Computed values

We ran r²SCAN on GaAs(001) with a CaAu$_{5}$ overlayer and found that its interface energy is 0.40 J/m².

When CaSbTe2 (space group P4/mmm) is calculated with r²SCAN+rVV10, the interband ε2 (3 eV) is 3.4 and the interband ε2 (5 eV) is 8.3.

When Fe3 Sn1 Ta2 (space group #194) is calculated with r²SCAN, the unscreened plasma energy of free electrons is 1.87 eV, the least unscreened plasma energy over polarisations is 1.81 eV, the lowest plasmon is 19.02 eV, the sunlight absorbed by an opaque piece is 42 %, the daylight through a 10 nm film is 21 % and the width of hyperbolic range is 0.00 eV.

We ran r²SCAN+rVV10 on C$_{5}$H$_{11}$GdO$_{8}$ (space group #11) and found that its mean Bader basin volume (Gd) is 14.0 Å³, its mean Bader basin volume (H) is 4.5 Å³, its mean Bader basin volume (C) is 7.5 Å³ and its mean Bader basin volume (O) is 16.3 Å³.

When Ga1 Na3 O6 Rh2 (space group #12) is calculated with r²SCAN shifted to the HSE06 gap, the refractive index at long wavelengths is 2.10, the electronic permittivity is 4.43, the refractive index at 589 nm is 2.17, the birefringence at long wavelengths is 0.227, the birefringence at 589 nm is 0.259 and the Abbe number is 23.

When As2 O8 Rb1 Sb1 (space group #148) is calculated with r²SCAN, the nearest neighbours (As–O) is 1.63 Å, the nearest neighbours (Sb–O) is 1.97 Å and the nearest neighbours (Rb–O) is 3.06 Å.

When the 119Sn Mössbauer resonance in Sb2 Sn1 Zn2 (space group #108) is calculated with r²SCAN+rVV10, the isomer shift against CaSnO3 or SnO2 (Sn) is 3.00 mm/s, the quadrupole splitting (Sn) is 0.50 mm/s, the field gradient Vzz (Sn) is -5.98 ×10²¹ V/m² and the field gradient's asymmetry (Sn) is 0.00.

When Mo1 Ta2 Te6 (space group #12) is calculated with r²SCAN+rVV10, the shear modulus is 22.3 GPa, the Young's modulus is 55.8 GPa, the Poisson ratio is 0.25, the density is 8.36 g/cm³, the hydrostatic bulk modulus is 32.2 GPa and the universal anisotropy index is 2.5.

When AgNiS4 (space group P2/c) is calculated with r²SCAN, the wavelength (dip in reflectance) is 500 nm and the reflectance (dip in reflectance) is 26 %.

We ran r²SCAN+rVV10 on B1 P1 Se4 (space group #23) and found that its field gradient Vzz (Se) is 42.0 ×10²¹ V/m² and its field gradient's asymmetry (Se) is 0.92.

We ran r²SCAN+rVV10 on Ag1 In1 S4 Zn2(102) surface (space group #121) and found that its surface ionization energy is 5.97 eV.

We ran r²SCAN+U on Al2 Ce1 O6 Pu1 (space group #5) and found that its hole mass (at 3° from the normal to the bc plane) is 2.1 m_e, its hole mass (along b) is 6.9 m_e and its hole mass (at 3° from c) is 7.2 m_e.

When β-HgS (space group F-43m) is calculated with PBEsol, the volume is 25.6 Å³/atom. Experimentally, it has a volume of 25.05 Å³/atom (diffraction).

When O1 S3 Zr2 (space group #11) is calculated with r²SCAN+rVV10, the net moment is 0.00 μB/atom.

We ran HSE06 + SOC on the interface of CdS$_{1-x}$Te$_{x}$ (x = 0.75) with Cd$_{x}$Mg$_{1-x}$Te (x = 0.875), strained to CdTe (001) and found that its electron barrier from the first layer into the second is 0.368 eV, its hole barrier from the first layer into the second is 0.0227 eV, its theoretical first layer's gap is 1.06 eV and its theoretical second layer's gap is 1.45 eV.

When the 99Ru Mössbauer resonance in Co1 La6 Ru1 Sn2 (space group #139) is calculated with r²SCAN, the isomer shift against Ru metal (Ru) is 0.06 mm/s, the quadrupole coupling (Ru) is -0.10 mm/s, the field gradient Vzz (Ru) is -1.33 ×10²¹ V/m² and the field gradient's asymmetry (Ru) is 0.00.